Computed values

DFT (PBEsol) gives tetragonal ordered Ge0.5Si0.5O2 (P-421m, No. 113) ((100) in-plane biaxial strain of -0.8%) a static relative permittivity of 12.3.

r²SCAN+rVV10 and HSE06 predicts that orthorhombic CsGdCdSe3 (Cmcm, No. 63) has a static relative permittivity of 10.9.

DFT (PBEsol) predicts that CdZn2Te3 (Cc) (-1.5% biaxial strain in the (001) plane) (remark: doubtful) has a static relative permittivity of 11.5.

DFT (r2SCAN) predicts that In2TeS (Pmn21) has a static relative permittivity of 15.5.

DFT (PBEsol) predicts that tetragonal BeZn3S4 (I-42m, No. 121) has a static relative permittivity of 8.7.

DFT (PBEsol) gives La2C2N4IBr (Pm) a static relative permittivity of 15.1.

DFT (PBEsol) gives monoclinic Cs2SiS3 (C2/m, No. 12) (ε_[010] = -2.25%, uniaxial) a static relative permittivity of 8.1.

r²SCAN+rVV10 predicts that monoclinic Rb2Mg3Te4 (Pm, No. 6) has a static relative permittivity of 8.7.

r²SCAN+U and HSE06 predicts that Co-åkermanite (Ca2CoSi2O7) has a static relative permittivity of 11.2. Measurements on it find a static permittivity of 12.44 (in the basal plane, two-terminal capacitance at 1 MHz).

DFT (r2SCAN) predicts that tetragonal potassium orthovanadate (K3VO4) (I-42m, No. 121) ((001) biaxial strain, ε_∥ = +2%, ε_⊥ = 0) has a static relative permittivity of 6.9.

DFT (r2SCAN) gives Zn3Al2S6 (R3) a static relative permittivity of 8.0.

r²SCAN+D4 predicts that trigonal MgHgZnSe3 (P3m1, No. 156) (remark: doubtful) has a static relative permittivity of 11.9.